DFT results

When B3 ZnO (+2.4% uniaxial strain along [110]) is calculated with PBE+D3(BJ), the volume is 12.2 Å³ per atom. In experiments on unstrained ZnO (P63mc), the volume is 11.90 Å³/atom (298 K, diffraction).
We ran HSE06 on MgZnB4C4 in P2/m and found that its calculated band gap is 1.67 eV.
We ran PBEsol on B2 MgY in Pm-3m (+0.8% uniaxial strain along [110]) and found that its calculated band gap is 0.00 eV.
We ran r2SCAN+rVV10 on tetragonal Br6 Se1 Tl2 in #87 and found that its net magnetic moment is 0.00 μB per atom.
We ran PBE on La2Co2As in R-3m and found that its volume is 23.3 Å³ per atom.
We ran r2SCAN+U on monoclinic Cd2 Co1 Fe1 O6 in #14 and found that its largest atomic moment is 3.11 μB and its magnetisation is 0.78 T.
When rutile SnO2 in P42/mnm is calculated with rigid-ion Morse (force field) (remark: without LO-TO splitting), the highest zone-center phonon frequency is 857 cm⁻¹. Measurements on it find a highest zone-centre phonon of 779.2 cm⁻¹ (rutile, powder, Raman).
When GdAlC in Cmcm is calculated with r2SCAN, the largest atomic moment is 6.93 μB, the magnetisation is 1.63 T, the size of the spin polarisation at Fermi level is 27 % and the lead of parallel spins over the best other order is 8 meV per magnetic atom.